Computed values

In experiments on SiO2 (P42/mnm), the linear thermal expansion coefficient is 8 10⁻⁶/K (stishovite, along a, 291 to 773 K), the Grüneisen parameter is 1.57 (stishovite, polycrystal, 298 K, ultrasonic pulse), the heat capacity is 43.03 J/(mol K) (stishovite, 298 K, calorimetry) and the standard entropy is 24 J/(mol K) (polycrystal, 298.15 K, thermal relaxation calorimetry). With PBEsol, we obtain for stishovite (SiO2) (space group P4_2/mnm, #136) a mean linear thermal expansion coefficient at 300 K of 4.184 10⁻⁶/K, a mean Grüneisen parameter at 300 K of 1.219, a heat capacity at constant pressure at 300 K of 42.33 J/(mol K) and an entropy at 298.15 K of 24.723 J/(mol K).

With r²SCAN+rVV10, we obtain for glassy Si0.95Al0.05O0.79N0.79 (remark: a learned potential made the glass) a vibrational entropy at 300 K of 1.38 k_B per atom and a zero-point energy of 108 meV/atom.

Calculations on Ba2FeAs2O6 (space group C2/m, #12) with r²SCAN+U yield an isochoric heat capacity (50 K) of 64 J/(mol K), an isochoric heat capacity (100 K) of 133 J/(mol K), an isochoric heat capacity (200 K) of 197 J/(mol K), an isochoric heat capacity (298 K) of 228 J/(mol K), an isochoric heat capacity (600 K) of 260 J/(mol K) and an isochoric heat capacity (1000 K) of 268 J/(mol K).

Calculations on LiBiF6 (space group R-3) with r²SCAN yield a vibrational entropy (50 K) of 22.4 J/(mol K), a vibrational entropy (100 K) of 65.6 J/(mol K), a vibrational entropy (200 K) of 145.6 J/(mol K), a vibrational entropy (298 K) of 208.0 J/(mol K), a vibrational entropy (600 K) of 334.4 J/(mol K) and a vibrational entropy (1000 K) of 432.8 J/(mol K).

With r²SCAN, harmonic, we obtain for Y3ZrN4 (space group C2/m, #12) a ratio of the lowest phonon gap's upper edge to its lower (1 if there is no gap) by r2SCAN of 1.08, a zero-point energy by r2SCAN of 58.4 meV per atom and a vibrational entropy at 298 K by r2SCAN of 159.2 J/(mol K).

Calculations on Ca3UZr2N6 (space group C2/m, #12) with r²SCAN yield an energy above hull of 0.0 meV/atom, a cohesive energy of 6.03 eV/atom, a states at Fermi level of 0.26 per eV per atom, an unenhanced Sommerfeld coefficient of 7.3 mJ/(mol K²), a density of 6.29 g/cm³ and a formation energy with spin-orbit coupling of -1.724 eV/atom.

Calculations on Cs2Sn3Sb2S10 (space group P21/c) with r²SCAN+rVV10 yield an isochoric heat capacity (50 K) of 150 J/(mol K), an isochoric heat capacity (100 K) of 258 J/(mol K), an isochoric heat capacity (200 K) of 359 J/(mol K), an isochoric heat capacity (298 K) of 391 J/(mol K), an isochoric heat capacity (600 K) of 415 J/(mol K) and an isochoric heat capacity (1000 K) of 422 J/(mol K).

Calculations on MgTeO4 (space group Cmmm, #65) with r²SCAN yield a vibrational entropy (50 K) of 3.6 J/(mol K), a vibrational entropy (100 K) of 17.4 J/(mol K), a vibrational entropy (200 K) of 55.8 J/(mol K), a vibrational entropy (298 K) of 93.0 J/(mol K), a vibrational entropy (600 K) of 178.8 J/(mol K) and a vibrational entropy (1000 K) of 250.8 J/(mol K).

Calculations on Ca3PaZr2P6 (space group C2/m) with r²SCAN yield an energy above hull of 3 meV/atom, a cohesive energy of 5.19 eV/atom, a states at Fermi level of 0.30 per eV per atom, an unenhanced Sommerfeld coefficient of 8.6 mJ/(mol K²), a density of 4.52 g/cm³ and a formation energy with spin-orbit coupling of -1.498 eV/atom.

Calculations on Sc6P2S (space group P21/c) with r²SCAN yield an energy above hull of 44 meV/atom, a cohesive energy of 4.99 eV/atom, a states at Fermi level of 0.87 per eV per atom, an unenhanced Sommerfeld coefficient of 18.36 mJ/(mol K²) and a density of 3.36 g/cm³.

Calculations on TiGaAl4 (space group Cmc21) with r²SCAN yield an energy above hull of 112 meV/atom, a cohesive energy of 3.83 eV/atom, a states at Fermi level of 0.48 per eV per atom, an unenhanced Sommerfeld coefficient of 6.84 mJ/(mol K²) and a density of 3.94 g/cm³.

With r²SCAN+U, we obtain for Co2O3F (space group Cmcm) an energy above hull of 188 meV/atom, a states at Fermi level of 0.02 per eV per atom, an unenhanced Sommerfeld coefficient of 0.30 mJ/(mol K²) and a density of 5.60 g/cm³.

Calculations on Ba6Ag2In (space group Immm) with r²SCAN yield an energy above hull of 12 meV/atom, a cohesive energy of 2.52 eV/atom, a states at Fermi level of 0.75 per eV per atom, an unenhanced Sommerfeld coefficient of 15.93 mJ/(mol K²) and a density of 4.79 g/cm³.

With PBEsol+DMFT, we obtain for the Ir8Cu (110) surface (space group I4/mmm, #139) (film thickness 5.7 Å) an electronic heat capacity coefficient γ of 20.070 mJ/(mol K²).

Calculations on SrMg2Rh (space group R3m, #160) with PBEsol+DMFT yield an electronic heat capacity coefficient γ of 4.284 mJ/(mol K²).

Calculations on Mg2CdSe3 (space group Cc, #9) with r²SCAN+rVV10 yield an isochoric heat capacity (50 K) of 50.4 J/(mol K), an isochoric heat capacity (100 K) of 93.0 J/(mol K), an isochoric heat capacity (200 K) of 129.0 J/(mol K), an isochoric heat capacity (298 K) of 139.2 J/(mol K), an isochoric heat capacity (600 K) of 147.0 J/(mol K) and an isochoric heat capacity (1000 K) of 148.8 J/(mol K).

With r²SCAN, we obtain for LaLuNi2Si4 (space group Amm2, #38) an energy above hull of 18 meV/atom, a cohesive energy of 5.33 eV/atom, a states at Fermi level of 0.34 per eV per atom, an unenhanced Sommerfeld coefficient of 6.48 mJ/(mol K²) and a density of 6.75 g/cm³.

Calculations on Rb2HgBr (space group Cmcm, #63) with r²SCAN+rVV10 yield an energy above hull of 41 meV/atom, a cohesive energy of 2.04 eV/atom, a states at Fermi level of 0.42 per eV per atom, an unenhanced Sommerfeld coefficient of 3.96 mJ/(mol K²), a density of 4.47 g/cm³ and a formation energy with spin-orbit coupling of -1.075 eV/atom.

With PBEsol+DMFT, we obtain for HfZr3Co4Ni4In4 (space group P-43m, #215) an electronic heat capacity coefficient γ of 77.71 mJ/(mol K²).

With r²SCAN, we obtain for WIr2Pt (space group Ama2, #40) an energy above hull of 80 meV/atom, a cohesive energy of 7.24 eV/atom, a states at Fermi level of 0.62 per eV per atom, an unenhanced Sommerfeld coefficient of 5.84 mJ/(mol K²), a density of 21.54 g/cm³ and a formation energy with spin-orbit coupling of -0.256 eV/atom.

With r²SCAN, we obtain for stannite Cu2ZnSnS4 a vibrational entropy (50 K) of 31.2 J/(mol K), a vibrational entropy (100 K) of 87.2 J/(mol K), a vibrational entropy (200 K) of 184.0 J/(mol K), a vibrational entropy (298 K) of 253.6 J/(mol K), a vibrational entropy (600 K) of 386.4 J/(mol K) and a vibrational entropy (1000 K) of 486.4 J/(mol K).

Calculations on VWFe (space group P4/nmm, #129) with PBEsol+DMFT yield an electronic heat capacity coefficient γ of 41.16 mJ/(mol K²).

With PBEsol, we obtain for K2TaNbO6 (space group R3m) a lowest optical phonon at the zone centre (negative if imaginary) of 115.7 cm⁻¹, a mean linear thermal expansion coefficient at 300 K of 2.047 10⁻⁶/K, a mean Grüneisen parameter at 300 K of 0.369, a heat capacity at constant pressure at 300 K of 201.7 J/(mol K) and an entropy at 298.15 K of 212.4 J/(mol K).

Calculations on Y3GaS6 (space group Cmc2_1, #36) with r²SCAN yield a vibrational entropy (50 K) of 24 J/(mol K), a vibrational entropy (100 K) of 86 J/(mol K), a vibrational entropy (200 K) of 205 J/(mol K), a vibrational entropy (298 K) of 292 J/(mol K), a vibrational entropy (600 K) of 457 J/(mol K) and a vibrational entropy (1000 K) of 583 J/(mol K).